Computed values

According to r²SCAN, tetragonal Sc3Ru2Ir (#123) has a density of states within about 0.2 eV of the Fermi level of 0.533 states/eV per atom, a Drude plasma energy (along c) of 6.579 eV, a resistivity times mean free path, ρλ (mean over directions) of 8.571 10⁻¹⁶ Ω m², a resistivity times mean free path, ρλ (in the basal plane) of 8.370 10⁻¹⁶ Ω m² and a resistivity times mean free path, ρλ (along c) of 9.005 10⁻¹⁶ Ω m².
According to r2SCAN+rVV10 and r2SCAN, γ-AgI has a strongest Raman line of 104 cm-1, a strongest Raman line percent of area of 100, a strongest Raman line efficiency of 1300 ×10⁻⁹ per cm per sr, a total Raman efficiency of 1300 ×10⁻⁹ per cm per sr and a mean electronic permittivity of 4.71. In experiments on it, the electronic permittivity is 4.9 (zincblende).
According to r²SCAN, trigonal Al4Cr2O9 (#165) has a mean spins with what they induce (Cr) of 2.95 μB.
According to r2SCAN+rVV10, orthorhombic As2SO6 (#18) has a highest phonon frequency of 1304 cm-1, a highest longitudinal phonon frequency at gamma of 1304 cm-1, a mean phonon frequency of 445 cm-1, a Debye temperature of the mean phonon frequency of 853 K, a widest phonon gap of 121 cm-1 and a zero point energy of 82.7 meV/atom.
According to HSE, NaPHSe3 (C2/m) has a calculated band gap of 2.14 eV.
According to r²SCAN, interstitial Cl in ZrSi2-type HfSi2 has a volume that one added Cl atom takes up of 25.6 Å³ and a change of the cell's net moment with one Cl atom added of 0.00 μB.
According to r²SCAN, the (0001) surface of Li2MgCrRe2B6P12 (P31m) (no spin) has a surface energy of 0.97 J/m².
At the PET-OMat-S+D3(BJ) (machine-learned potential) level, tungstenite (WS2) (#194) (+1.5% strain applied along the [11-20] axis) shows a volume of 17.8 Å³ per atom. When unstrained WS2 (P63/mmc) is measured, the volume is 17.68 Å³/atom (diffraction).
At the GGA-PBEsol level, TaZnAl2 (I4/mmm) shows a resistivity at 300 K of 17.1 μΩ cm.
At the r2SCAN with HSE06 band edges level, Ni on the Be site in tetragonal Be2TeSe (#122) shows a transition level above valence band (+1/0) of 0.19 eV, a transition level below conduction band (+1/0) of 2.76 eV, a transition level above valence band (0/-1) of 1.73 eV and a transition level below conduction band (0/-1) of 1.23 eV.
According to PET-OMAD-S+D3(BJ) (machine-learned potential), KBiSTe (R3m) (R3m order with 50% unlike pairs) has an energy relative to the R3m order with 33% unlike pairs of 13.44 meV/atom.
According to r²SCAN, tetragonal MnAu5Zn4 (#123) has a states at the Fermi level per eV per atom of its element (Mn 3d) of 0.39, a states at the Fermi level per eV per atom of its element (Au 5d) of 0.059 and a states at the Fermi level per eV per atom of its element (Zn 3d) of 0.005.
According to r2SCAN + spin-orbit coupling, trigonal LaMgCuP2 (#156) (remark: The undoped crystal's own electrons and holes change the coefficient by 10 μV/K or more up to 10¹⁸ per cm³ at 600 K and up to 10¹⁹ at 900 K, and the second set's often at heavier doping and lower temperature too. Those values hang on the gap, and on giving electrons and holes the same relaxation time. r2SCAN usually makes a gap too narrow. HSE06 gives these bands a gap of 1.03 eV) has a undoped Seebeck coefficient with scattering by density of states (600 K) of 233 μV/K and a undoped Seebeck coefficient with scattering by density of states (900 K) of 150 μV/K.
According to r²SCAN, monoclinic CaZnTi2O6 (#15) has a hole Frohlich coupling of 4.78, a hole polaron binding of 364 meV and a mean longitudinal polar phonon of 69 meV.
According to r²SCAN, orthorhombic Ba3TeO4Cl2 (#38) has an electron mass (along a) of 1.0 m_e, an electron mass (along c) of 2.0 m_e and an electron mass (along b) of 4.3 m_e.
At the r²SCAN level, orthorhombic LaMg6In6 (#71) shows a field gradient Vzz (La) of 2.98 ×10²¹ V/m², a field gradient's asymmetry (La) of 0.22, a quadrupole coupling size (La) of 14.8 MHz and a highest NQR line (La) of 3.16 MHz.